First-principles data

crystal  symmetry  system  functional  remark  result  experiment
Rb2KCu3P2  R-3m  -  r2SCAN meta-GGA  -  heat of formation -0.37 eV atom⁻¹  -
Cs3SrCl5  Cm  -  GGA-PBEsol  -  εs 10.2  -
PtVO4  I41md  -  PBE+U  -  maximum atomic magnetic moment μ_max 0.90 μB; magnetisation μ0M 0.00 T; min(E_non-FM) − EFM -4 meV per magnetic atom  -
hcp magnesium  P63/mmc  biaxially strained by +1.5% in the (10-10) plane  EAM (force field)  -  lowest zone-centre optic mode frequency (negative when imaginary) 107.2 cm-1  -
InGaNAs  R3m  -  GGA-PBE  -  electronic DOS in a window of about ±0.2 eV centered on the Fermi energy 0.101 states/eV per atom  -
RbPSe2  Imm2  -  HSE06 hybrid DFT  -  heat of formation -0.52 eV atom⁻¹  -
LaCu2O4  I41/a  -  r2SCAN meta-GGA  -  crystal density 6.52 g cm⁻³  -
Heusler ScPd2In  Fm-3m  -  GGA-PBEsol  -  heat of formation -0.85 eV atom⁻¹  -
CuGaGe2P4  I-42m  -  HSE06 hybrid DFT  -  volume 19.5 A^3/atom  -
ordered Ba0.5Sr0.5P2N4  Imm2  -  r2SCAN meta-GGA  -  crystal density 4.34 g cm⁻³; cohesive energy (E_coh) 5.02 eV atom⁻¹  -
L12 AuCu3  -  -  SCAN  -  volume 12.7 A^3/atom  volume 13.08 Å³/atom (diffraction)
NbMnAl  P-62m  -  r2SCAN meta-GGA  -  magnetic moment 0.85 Bohr magnetons per atom  -
Cu3Au-type TaIr3  -  -  SCAN  -  computed band-gap energy 0.00 eV  -
Y2MgNi2  P4/mbm  -  r2SCAN meta-GGA  -  crystal density 5.25 g cm⁻³; energy relative to competing phases 5 meV/atom; cohesive energy (E_coh) 4.17 eV atom⁻¹; density of states at the Fermi level 0.72 per eV per atom  -
CsMn4Cl9  I41/a  -  r²SCAN+U+rVV10  -  crystal density 3.23 g cm⁻³; energy relative to competing phases 0 meV/atom  density 3.22 g/cm³ (X-ray density)
Sb2SeTe2  R-3m  two-dimensional (2D) nanosheet, 3-layer stack  SevenNet-0+D3(BJ) (machine-learned potential)  -  cleavage energy Ecl 0.47 J/m2  -
Tl4SnS3  Cc  -  r²SCAN+rVV10  -  crystal density 7.81 g cm⁻³; energy relative to competing phases 15 meV/atom; cohesive energy (E_coh) 3.20 eV atom⁻¹  Tl4SnS3 (tetragonal, P4/ncc): density 7.84 g/cm³
Ba2YPaO6  Fm-3m  -  r²SCAN+rVV10  -  crystal density 6.80 g cm⁻³; energy relative to competing phases 36 meV/atom; cohesive energy (E_coh) 6.94 eV atom⁻¹  -
thallium(I) hydroxide (TlOH)  P3m1  -  rev-vdW-DF2  -  crystal density 6.62 g cm⁻³  TlOH (phase not stated): density 7.44 g/cm³ (298 K)
lithium tetrachloroiodate (LiICl4)  P-1  -  r²SCAN+rVV10  -  εs 11.2  -
Zr6FeSe2  P-62m  -  r2SCAN meta-GGA  -  volume 19.5 A^3/atom  -
BaAg2SnTe4  I222  -  r²SCAN+rVV10  -  heat of formation -0.63 eV atom⁻¹  -
Ag2SrO2  I41/amd  -  r2SCAN meta-GGA  -  crystal density 6.68 g cm⁻³; cohesive energy (E_coh) 3.92 eV atom⁻¹  -
inverse perovskite rubidium auride oxide  -  -  GGA-PBEsol  without LO-TO splitting  highest phonon wavenumber at q = 0 (without LO–TO splitting) 182 cm-1  -
AlB2-type niobium diboride  P6/mmm  uniaxial strain ε = +0.5% along [0001]  MACE-MPA-0 (machine-learned potential)  -  volume 9.6 A^3/atom  -
HfSi  -  (100) film, about 14 Å thick, with Sc for the outermost Hf  GGA-PBEsol  -  electron work function 2.33 eV  -
Cs2Sc2Sn3O10  C2/m  -  r2SCAN meta-GGA  -  crystal density 5.68 g cm⁻³; cohesive energy (E_coh) 5.21 eV atom⁻¹  -
LiVF3  R-3  -  HSE06 hybrid DFT  -  magnetic moment 0.00 Bohr magnetons per atom  -
CsCu2NbSe4  Ama2  -  GGA-PBE  -  crystal density 4.73 g cm⁻³; energy relative to competing phases -16 meV/atom; cohesive energy (E_coh) 3.94 eV atom⁻¹  -
LuZrTe  P4/nmm  -  r²SCAN+rVV10  -  volume 23.7 A^3/atom  -
Tl3TaO4  Imm2  -  r²SCAN+rVV10  -  largest Brillouin scattering figure of merit n⁷p²/ρv 899.8 10⁻⁹ m² s/kg; orientation-averaged dn/dp 47.17 10⁻³ per GPa; max. stress optical coefficient (SOC) 54.7 per TPa; maximum M2 (longitudinal acoustic mode) 244.67 10⁻¹⁵ s³/kg  -
ordered In0.5Sc0.5N  P-4m2  -  GGA-PBEsol  -  elastic Debye temperature θD 394.6 K  -